Simulation summary

Q: What does r2SCAN+rVV10 give for rhombohedral AcSBr (space group R-3m, no. 166)?
A: The shear modulus is 19 GPa and the Young's modulus is 50 GPa.

Task: estimate the HSE06 result for monoclinic Ta₃Si₄Ge₂ (space group C2, no. 5) (remark: doubtful: it includes the strain energy of another functional's geometry).
Answer: formation energy -0.43 eV/atom

Q: What does r2SCAN give for orthorhombic Ta-Fe-Ga compound TaFeGa (space group Imma, no. 74)?
A: The resistivity times mean free path along worst axis is 18.6 ×10⁻¹⁶ Ω m² and the spin polarisation of current is 9 %.

Task: estimate the TPSSh result for trigonal CsGeSbI₆ (space group P312, no. 149) (lattice parameters set to TlGeSbI₆ values).
Answer: computed band gap 2.79 eV

Task: estimate the r2SCAN+U result for V2OF4 (space group C2/c).
Answer: volume 11.7 Å³/atom

Task: estimate the r2SCAN result for Li2PbGeS4 (space group I-42m).
Answer: electronic permittivity 6.70, refractive index 2.59, birefringence 0.012, reflectance below the gap 0.196, electronic polarisability 26.2 Å³ per formula unit and highest polar longitudinal frequency 440 cm-1

Task: estimate the r2SCAN, at 300 K with vibrations result for ZnCN2 (space group I-42d).
Answer: volume at 300 K with vibrations by r2SCAN 13.13 Å³ per atom
When ZnCN2 (I-42d) is measured, the volume is 13.16 Å³/atom (293 K, diffraction).

Q: What does r2SCAN give for orthorhombic Y-Pt-Au compound Y₄Pt₃Au (space group Pmm2, no. 25)?
A: The width of hyperbolic range is 0.00 eV and the mean interband ε2 from 800 to 2500 nm is 32.

Task: estimate the r2SCAN result for VMnAs (space group P4/nmm).
Answer: rms displacement along one axis at 298 K (V) 0.076 Å, rms displacement along one axis at 298 K (Mn) 0.091 Å and rms displacement along one axis at 298 K (As) 0.076 Å

Task: estimate the r2SCAN+U result for monoclinic chromium zirconium oxide CrZrO₄ (space group P2/c, no. 13).
Answer: energy above hull 68 meV/atom and density 5.60 g/cm³

Task: estimate the r2SCAN result for Ni20Ga3B6 (space group Fm-3m).
Answer: elastic constant (C11) 349 GPa, elastic constant (C12) 182 GPa and elastic constant (C44) 93.1 GPa

Task: estimate the TM result for monoclinic cesium copper silver arsenide Cs₄CuAgAs₂ (space group C2/m, no. 12) (remark: doubtful: it includes the strain energy of another functional's geometry).
Answer: formation energy -0.32 eV/atom

Task: estimate the r2SCAN+rVV10 result for hexagonal zirconium indium nitride Zr₂InN (space group P6₃/mmc, no. 194).
Answer: density 7.46 g/cm³, energy above competing phases -15 meV/atom, cohesive energy 6.12 eV/atom and states at Fermi level 0.40 per eV per atom
As measured, it has a density of 7.53 g/cm³ (theoretical density from lattice parameters).

Task: estimate the r2SCAN with HSE06 band edges result for the point defect Fe_{Sr} in monoclinic Sr₂SiO₄ (Wyckoff position 4e (0.31, 0.16, 0.08), at the chemical potential limit most favorable to the defect).
Answer: formation energy with Fermi level at valence band top (charge 0) 1.49 eV, formation energy with Fermi level at valence band top (charge -1) 5.68 eV, formation energy with Fermi level at valence band top (charge -2) 11.56 eV and formation energy with Fermi level at valence band top (charge -3) 18.05 eV

Task: estimate the r2SCAN result for SrCdAsF (space group P4/nmm).
Answer: electrons per atom (filled shells, Cd 4d) 10, band centre from the valence band top (filled shells, Cd 4d) -8.91 eV, electrons per atom (filled shells, As 4s) 1.8, band centre from the valence band top (filled shells, As 4s) -10.39 eV, electrons per atom (filled shells, As 4p) 4.7 and band centre from the valence band top (filled shells, As 4p) -2.07 eV

Task: estimate the r2SCAN result for La7Al4B36 (space group I4/mmm).
Answer: bulk modulus 156 GPa